Calculated properties

InYBa2Te5 (Cmc21, no. 36) by HSE06+D3 => calculated band gap 1.39 eV; vs measured: band gap = 1.36 eV (powder, diffuse reflectance)
NiFe3 (I4/mmm, no. 139) by r2SCAN => net moment 2.30 μB/atom
AlHfIr2 (I4/mmm, no. 139) by PBEsol with spin–orbit coupling => phonon energy below which half of the resistivity at 77 K lies 8.1 meV
Ag3Pd2Ba (P6/mmm, no. 191) by r2SCAN => field gradient Vzz (Ba) 11.0 ×10²¹ V/m², field gradient's asymmetry (Ba) 0.00, quadrupole coupling size (Ba) 62.7 MHz, highest NQR line (Ba) 31.4 MHz, field gradient Vzz (Pd) -6.64 ×10²¹ V/m², field gradient's asymmetry (Pd) 0.00
Ge2ON2 (Cc) by r2SCAN => electrons per atom (filled shells, N 2p) 4.4, band centre from the valence band top (filled shells, N 2p) -2.91 eV
V2AlScO6 (P1, no. 1) by r2SCAN+U => energy above hull 51 meV/atom, density 4.42 g/cm³
Sn4S5 (I4/m, no. 87) by r2SCAN+rVV10 => density 4.87 g/cm³, energy above competing phases 105 meV/atom, cohesive energy 3.67 eV/atom, states at Fermi level 0.37 per eV per atom
C13H19ClO3 (P-1, no. 2) by r2SCAN+rVV10 shifted to the HSE06 gap => refractive index at long wavelengths 1.64, electronic permittivity 2.70, refractive index at 589 nm 1.66, birefringence at long wavelengths 0.048, birefringence at 589 nm 0.050, Abbe number 62